First-principles data

When magnesium hafnium sulfide (MgHf2S4) (No. 227) is calculated with r2SCAN, the bulk elastic modulus is 91 GPa.
We ran r2SCAN on LuWO4Cl (P-1) and found that its bulk elastic modulus is 74 GPa.
We ran r²SCAN+rVV10 on calcium scandium oxide (Ca2Sc2O5) (No. 166) and found that its bulk elastic modulus is 155 GPa.
We ran SevenNet-0 (machine-learned potential) on Cu5Ga (Cmmm) and found that its bulk elastic modulus is 122 GPa.
When rubidium lithium aluminum hydride (Rb2LiAlH6) (No. 164) is calculated with PET-MAD-S 1.6 (machine-learned potential), the bulk elastic modulus is 18 GPa.
When the Ca-La-Pd-In compound CaLaPd4In2 (No. 187) is calculated with r2SCAN, the bulk elastic modulus is 78 GPa.
When lanthanum nickel silver germanide (La2NiAgGe4) (No. 38) is calculated with SevenNet-0 (machine-learned potential), the bulk elastic modulus is 88 GPa.
We ran PBEsol on Ni8P (I4/mmm) and found that its bulk elastic modulus is 235 GPa.
We ran PBEsol on Hf3GeO8 (No. 121) (fixed Hf3SiO8 cell) and found that its bulk elastic modulus is 247 GPa.
When InGeSe3 (No. 162) is calculated with r²SCAN+rVV10, the bulk elastic modulus is 32 GPa.
When zirconium(I) chloride (ZrCl) (No. 166) is calculated with r²SCAN+rVV10, the bulk elastic modulus is 43 GPa.
When strontium gallium iridium oxide (Sr2GaIrO6) (No. 14) is calculated with r2SCAN, the bulk elastic modulus is 177 GPa.
We ran rVV10 on R-Nb2O5 (C2/m) and found that its bulk elastic modulus is 152 GPa.
When Ca3SnH2 (Cmcm) is calculated with r2SCAN, the bulk elastic modulus is 39 GPa.
We ran PET-OMAD-S (machine-learned potential) on the W-Zn compound WZn6 (No. 225) and found that its bulk elastic modulus is 109 GPa.
When Ti2Ir (I4/mmm) is calculated with r2SCAN, the bulk elastic modulus is 194 GPa.
When scandium zirconium nitride (ScZr6N8) (No. 225) is calculated with r2SCAN, the bulk elastic modulus is 240 GPa.
We ran r²SCAN+U on NiGa2O4 (P21/m) and found that its bulk elastic modulus is 190 GPa.
When HfTe (P-6m2) is calculated with r2SCAN, the bulk elastic modulus is 108 GPa.
When HfZrRu2 (Fm-3m) is calculated with r2SCAN, the bulk elastic modulus is 201 GPa.
We ran MACE-MPA-0 (machine-learned potential) on Ca6NAsBi2 (No. 225) and found that its bulk elastic modulus is 49 GPa.
Experiment gives ZnCO3 (R-3c) a bulk modulus of 124 GPa (compression equation of state). When smithsonite (ZnCO3) (R-3c) is calculated with r²SCAN+D3, the bulk elastic modulus is 141 GPa.
We ran PET-OMAD-S (machine-learned potential) on In5AlP4Sb2 (No. 6) and found that its bulk elastic modulus is 57 GPa.
We ran r2SCAN on zirconium cadmium nitride (Zr2CdN) (No. 194) and found that its bulk elastic modulus is 129 GPa.
We ran r2SCAN on yttrium tantalum iridium germanide (Y2TaIr4Ge3) (No. 115) and found that its bulk elastic modulus is 180 GPa.
When the Fe-Ni-Cu compound Fe6Ni5Cu (No. 65) is calculated with r2SCAN, the bulk elastic modulus is 190 GPa.
When titanium oxide (Ti3O4) (No. 139) is calculated with r2SCAN, the bulk elastic modulus is 233 GPa.
We ran r2SCAN on the Y-Sc-Mg compound YSc3Mg3 (No. 176) and found that its bulk elastic modulus is 47 GPa.
We ran r2SCAN on Ca2MgIn9 (P4/mmm) and found that its bulk elastic modulus is 42 GPa.
When the Ca-Mg-In compound Ca2Mg3In (No. 166) is calculated with r2SCAN, the bulk elastic modulus is 36 GPa.
We ran r2SCAN on the Ti-Co-Ga compound TiCo4Ga3 (No. 139) and found that its bulk elastic modulus is 178 GPa.
When ordered In0.125Ga0.875As (No. 216) is calculated with r²SCAN+rVV10, the bulk elastic modulus is 72 GPa.